Simulation summary

crystal	space group	theory	remark	result
K2CoI4	P21/m	r2SCAN+U+rVV10	-	E_above_hull 0.0 meV/atom; density 3.84 g/cm^3; DFT+SOC formation energy -1.078 eV per atom
BaNd2BeO5	P21/c	r2SCAN	4f levels left out	E_above_hull 0.0 meV/atom; density 7.05 g/cm^3
RbCoInF6	C2/c	r2SCAN+U	-	E_above_hull 33 meV/atom; density 3.98 g/cm^3
Zr3SnO8	P-43m	r2SCAN	-	E_above_hull 48 meV/atom; crystal binding energy relative to isolated atoms 6.81 eV per atom; density 6.41 g/cm^3; DFT+SOC formation energy -3.224 eV per atom
Fr3CmSb2O6	P-3m1	r2SCAN	-	E_above_hull 0.0 meV/atom; density 7.27 g/cm^3; total magnetic moment 0.00 μB per formula unit; DFT+SOC formation energy -2.000 eV per atom
RbTlSiSe2S	C2/m	r2SCAN+rVV10	-	E_above_hull 0.0 meV/atom; crystal binding energy relative to isolated atoms 3.67 eV per atom; density 4.72 g/cm^3; DFT+SOC formation energy -0.899 eV per atom
K3TlP2O7	C2221	r2SCAN	-	E_above_hull 13 meV/atom; crystal binding energy relative to isolated atoms 4.69 eV per atom; density 3.75 g/cm^3; DFT+SOC formation energy -2.268 eV per atom
Cs2TlCd2F7	I4/mmm	r2SCAN	-	E_above_hull 26 meV/atom; crystal binding energy relative to isolated atoms 3.54 eV per atom; density 5.91 g/cm^3; DFT+SOC formation energy -2.544 eV per atom
MgBr2·4H2O	P21/c	r2SCAN+rVV10	-	E_above_hull 0.0 meV/atom; crystal binding energy relative to isolated atoms 3.58 eV per atom; density 2.47 g/cm^3
NpH3CPO5	P-1	r2SCAN+rVV10	-	E_above_hull 210 meV/atom; crystal binding energy relative to isolated atoms 5.22 eV per atom; density 4.21 g/cm^3; DFT+SOC formation energy -1.826 eV per atom
InNb3O9	P21	r2SCAN	-	E_above_hull 58 meV/atom; crystal binding energy relative to isolated atoms 6.29 eV per atom; density 5.66 g/cm^3
C12H17ClO3	P-1	r2SCAN+rVV10	-	E_above_hull 150 meV/atom; crystal binding energy relative to isolated atoms 4.60 eV per atom; density 1.46 g/cm^3
CsTlY2S4	P-6m2	r2SCAN+rVV10	-	E_above_hull 2 meV/atom; crystal binding energy relative to isolated atoms 4.97 eV per atom; density 4.92 g/cm^3; DFT+SOC formation energy -1.938 eV per atom
ZrTeSe4	P2/m	r2SCAN+rVV10	-	E_above_hull 65 meV/atom; crystal binding energy relative to isolated atoms 3.98 eV per atom; density 5.49 g/cm^3; DFT+SOC formation energy -0.763 eV per atom
KTlMgF4	I4mm	r2SCAN	-	E_above_hull 33 meV/atom; crystal binding energy relative to isolated atoms 4.23 eV per atom; density 5.25 g/cm^3; DFT+SOC formation energy -3.033 eV per atom
Pb2BiTaO6	R-3	r2SCAN	-	E_above_hull 78 meV/atom; crystal binding energy relative to isolated atoms 5.18 eV per atom; density 9.92 g/cm^3; DFT+SOC formation energy -1.772 eV per atom
Tb6OsI10	P-1	r2SCAN+rVV10	4f levels left out	E_above_hull 0.0 meV/atom; density 6.40 g/cm^3; DFT+SOC formation energy -1.396 eV per atom
KYbBi	P4/nmm	r2SCAN+rVV10	-	E_above_hull 3 meV/atom; crystal binding energy relative to isolated atoms 2.69 eV per atom; density 5.96 g/cm^3; DFT+SOC formation energy -0.751 eV per atom
YWO4	Cmmm	r2SCAN+U	One compound that might be among its lowest competing phases, W8O21 (from the Materials Project, space group Pbam, with 116 atoms in its primitive cell), went uncalculated, so the energy above the hull may be too low	E_above_hull 74 meV/atom
C29H28O4	I-4	r2SCAN+rVV10	-	E_above_hull 198 meV/atom; crystal binding energy relative to isolated atoms 5.04 eV per atom; density 1.21 g/cm^3
PtGa2I6Cl2	C2/m	r2SCAN+rVV10	-	E_above_hull 16 meV/atom; crystal binding energy relative to isolated atoms 2.77 eV per atom; density 4.89 g/cm^3; DFT+SOC formation energy -0.610 eV per atom
MnAs2Se4	C2/m	r2SCAN+rVV10	-	E_above_hull 19 meV/atom; crystal binding energy relative to isolated atoms 3.26 eV per atom; density 5.21 g/cm^3
UO2(H2AsO4)2·H2O	C2/c	r2SCAN+rVV10	-	E_above_hull 0.0 meV/atom; crystal binding energy relative to isolated atoms 4.49 eV per atom; density 4.53 g/cm^3; DFT+SOC formation energy -1.618 eV per atom
Ba2CaCuSb2F14	C2/c	r2SCAN	-	E_above_hull 68 meV/atom; crystal binding energy relative to isolated atoms 4.51 eV per atom; density 4.75 g/cm^3; DFT+SOC formation energy -3.137 eV per atom